{"formula": "Ba2CoWO6", "sg": "Fm-3m", "xc": "r²SCAN+U", "Co spin magnetic moment ms [μ_B]": 2.65, "experiment": "ordered moment = 2 μB (cubic double perovskite, rock-salt ordered, powder, for Co, 2 K, neutron diffraction)"}